DFT results

| Crystal | Symmetry | Method | Computed bandgap energy [eV] | measured |
|---|---|---|---|---|
| BaZnSe2 | I-42d, #122 | HSEsol | 2.37 | - |
| In3As2Sb | P3m1 | GGA-PBE | 0.00 | - |
| rock salt CaTe | Fm-3m, #225 | PBE0 | 2.95 | optical gap = 4.1 eV |
| ordered AuAl1.5Ga0.5 | Pn-3m, #224 | GGA-PBEsol | 0.00 | - |
| PdBrCl | P3m1, #156 | HSE | 2.20 | - |
| NaInTe2 | I4/mcm, #140 | HSE | 1.38 | - |
| NbTcO6 | R3 | HSE | 2.69 | - |
| BaSiO2(OH)2 | Fdd2, #43 | HSE | 6.75 | - |